Calculated properties

mullite-type Al5O6(BO3) by r2SCAN meta-GGA → gap slope with pressure 25.5 meV/GPa, calculated gap slope with log volume -4.39 eV, calculated least direct gap slope with log volume -4.19 eV, hydrostatic bulk modulus 172 GPa [measured: bulk modulus 148 GPa (ceramic, 99% dense)]
C6H16CoN10O8 (P-1) by HSE06+D3 → calculated band gap 5.02 eV
La4Ti5Si4O22 (#12) by r²SCAN+U (remark: has imaginary modes) → most imaginary phonon frequency -38 cm-1, highest phonon frequency 1181 cm-1, highest longitudinal phonon frequency at gamma 1181 cm-1
C5H2F4N2 (#14) by r²SCAN+rVV10 → mean Bader basin volume (C) 7.3 Å³, mean Bader basin volume (H) 3.0 Å³, mean Bader basin volume (N) 15.6 Å³, mean Bader basin volume (F) 15.1 Å³
Zr3Cu4P2 (#189) by r2SCAN meta-GGA → unscreened plasma energy of free electrons 2.92 eV, least unscreened plasma energy over polarisations 2.29 eV, lowest plasmon 16.97 eV, sunlight absorbed by an opaque piece 49 %, daylight through a 10 nm film 21 %, width of hyperbolic range 0.00 eV
β-trilithium phosphate, oxygen-site vacancy, 2a (0, 0.82, 0.83) by r²SCAN with HSE06 band edges (remark: further charges may be stable) → transition level above valence band (+2/+1) 2.46 eV, transition level below conduction band (+2/+1) 5.55 eV, transition level above valence band (+1/0) 2.71 eV, transition level below conduction band (+1/0) 5.30 eV
ZnCoP2O7 (#5) by r²SCAN+U → volume 10.8 Å³ per atom [measured: ZnCoP2O7 (P21/c): volume 10.92 Å³/atom (294 K, diffraction)]
Mn3FeGe2 (Ibam) by r2SCAN meta-GGA → formation energy -0.16 eV per atom
SrMgGe2O6 (#15), electrons as charge carriers by r²SCAN + SOC → Seebeck coefficient at 900 K (doping 1e+18 per cm³) -520 μV/K, Seebeck coefficient at 900 K (doping 1e+19 per cm³) -323 μV/K, Seebeck coefficient at 900 K (doping 1e+20 per cm³) -145 μV/K
CaCu6O8 (#225) by HSE06 hybrid DFT → calculated gap of one spin 2.11 eV
Ba2HfS2Te2 (I4/mmm) by revM06 → calculated band gap 2.24 eV
Ruddlesden–Popper SRO327 (#68) by PBEsol+DMFT at 600 K → magnetic ions' share of the states at the poorer edge of the gap by DMFT, taken as 0 if there is no gap or a wide band sets it 0.00 %
Lu3HfN4 (#65), keeping the Y3HfN4 lattice by LAK → density of states within about 0.2 eV of the Fermi level 0.133 states/eV per atom
Th (Fm-3m) by r2SCAN meta-GGA → plasma energy 7.3 eV, root mean square Fermi speed 0.73 ×10⁶ m/s, states of both spins at Fermi level 1.20 per eV per atom, electron phonon coupling lambda 0.62, transport electron phonon coupling 0.56, phonon energy below which half of the transport coupling lies 8.3 meV
SrLaNiTaO6 (#216) by HSE06 hybrid DFT → sizes of the largest moments within atomic spheres (Ni) 1.71 μB
CdAu2F8 (P4/mcc), at 300 K by r2SCAN meta-GGA → median free path (heat carriers) 16 nm, median speed (heat carriers) 1.5 km/s, median lifetime (heat carriers) 11 ps
Rb2Pb2BiSb (#156) by r²SCAN+rVV10 → electron density of states mass 0.85 m_e, effective density of conduction states at 300 K 2e+19 per cm³, distance to the next conduction band 0.16 eV, hole mass 0.35 m_e, hole density of states mass 1.1 m_e, effective density of valence states at 300 K 3e+19 per cm³
trifluorophosphine (#40), (100) in-plane biaxial strain of +1.5%, no out-of-plane cell relaxation by G0W0+BSE → binding energy of the lowest direct exciton 2.945 eV, energy of the lowest bright exciton 7.576 eV, refractive index at 589 nm with excitons 1.388
K3AlP2 (#2), carbon replacing phosphorus, 2i site at (0.28, 0.78, 0.86) by HSE06 hybrid DFT → transition level above valence band (0/-1) 1.37 eV, transition level below conduction band (0/-1) 0.03 eV
(10-11) Sr2Rh3Cu surface (#166) by r2SCAN meta-GGA → work function 2.40 eV
CuHg2AlSe4 (#121) by TPSSh → calculated smallest direct gap 0.596 eV
(10-10) MgCu2 surface (#194) by r2SCAN meta-GGA → work function 3.79 eV
Sr2RhCu3 (#69) by r2SCAN meta-GGA → permittivity at 633 nm (ε1) 1.3, permittivity at 633 nm (ε2) 14
Sc3Ti (#194) by r2SCAN meta-GGA → interband ε2 (0.5 eV) 35, interband ε2 (0.75 eV) 33, interband ε2 (1 eV) 25, interband ε2 (1.25 eV) 25, interband ε2 (1.5 eV) 23, interband ε2 (2 eV) 22